Calculated properties

crystal, space group, system, theory, remark, highest optical phonon frequency at Γ [cm⁻¹], measured
CaCu4Sn intermetallic, "F-43m, #216", -, HSE06, without LO-TO splitting, 244, -
TiCuAl6, P4/mmm, -, EAM (force field), without LO-TO splitting, 294, -
platinum tantalum fluoride PtTaF6, "Fm-3m, #225", -, MACE-MPA-0 (machine-learned potential), without LO-TO splitting, 673, -
MgPb2Sn2S5, Imm2, on the lattice of MgPb2Sn2Se5, r2SCAN, "doubtful: the cells may differ in a second way, such as a distortion that only some of them made, so their differences needn't come from the stated change; without LO-TO splitting", 254, -
BiNb3P6O24, "R3, #146", -, r2SCAN, without LO-TO splitting, 1249, -
NaPSe3, "C2/m, #12", -, PBEsol, without LO-TO splitting, 478, -
Fe2Co4AlIn intermetallic, "P4/nmm, #129", -, SevenNet-l3i5 (machine-learned potential), without LO-TO splitting, 325, -
Sn6S2Se3Te, "P2/m, #10", -, PBEsol, without LO-TO splitting, 203, -
NbRh2Al3, P4/mmm, -, PET-OMat-S (machine-learned potential), without LO-TO splitting, 373, -
Cd3SnSSe3, "R3m, #160", -, r2SCAN, without LO-TO splitting, 222, -
Sr3Na3AsSb2, "P-62m, #189", P = 1.5 GPa, PET-OMat-S (machine-learned potential), without LO-TO splitting, 207, -
W4Ni3, P6/mmm, -, EAM (force field), without LO-TO splitting, 369, -
iron(III) iodate, "P63, #173", -, r2SCAN, without LO-TO splitting, 828, highest zone-centre phonon 831 cm⁻¹ (Raman spectroscopy at ambient conditions)
ordered InSb0.6As0.4, "C2, #5", -, PBEsol, without LO-TO splitting, 209, -
Zr6Nb intermetallic, "R-3, #148", -, r2SCAN, without LO-TO splitting, 166, -
ordered Mg0.25Hg0.75Se, "I-42m, #121", -, r2SCAN+rVV10, without LO-TO splitting, 283, -
SrPdH6, R-3m, -, PBEsol+SOC, without LO-TO splitting, 1972, -
YMgLa2 intermetallic, "Fm-3m, #225", -, MACE-MPA-0 (machine-learned potential), without LO-TO splitting, 177, -
TiPdNiAu intermetallic, "I-4m2, #119", -, PBEsol, without LO-TO splitting, 232, -
LuNbS4, C2/c, -, r2SCAN, without LO-TO splitting, 437, -
lithium sodium hafnium telluride Li2Na2HfTe4, "C222, #21", -, HISS, without LO-TO splitting, 470, -
sodium manganese iodide Na2MnI6, "Fm-3m, #225", -, SevenNet-l3i5 (machine-learned potential), without LO-TO splitting, 188, -
monoclinic silver antimony sulfide, "C2/c, #15", -, r2SCAN, without LO-TO splitting, 325, -
B2Al4AsSb5, P3m1, -, PBEsol, without LO-TO splitting, 540, -
WMo5Pt2, P-4m2, -, PBEsol, without LO-TO splitting, 263, -
Li3Cl2At, "Imm2, #44", (001) plane strained biaxially by +2.4%, PBEsol, without LO-TO splitting, 369, -
zircon-type cerium(IV) silicate, -, -, r2SCAN, without LO-TO splitting, 920, -
magnesium gallium oxide Mg3GaO, "Pm-3m, #221", -, AM05, without LO-TO splitting, 385, -
half-Heusler BiCoZr, -, +2% [110] uniaxial strain, PBEsol, without LO-TO splitting, 224, -
indium gallium aluminum phosphide InGa2Al3P6, "P-4m2, #115", -, PET-OMAD-S (machine-learned potential), without LO-TO splitting, 453, -
lithium manganese vanadium fluoride LiMnVF6, "P42nm, #102", -, PBEsol+U, without LO-TO splitting, 592, -
1T-Sc2CCl2, -, -, r2SCAN+D3(BJ), without LO-TO splitting, 609, -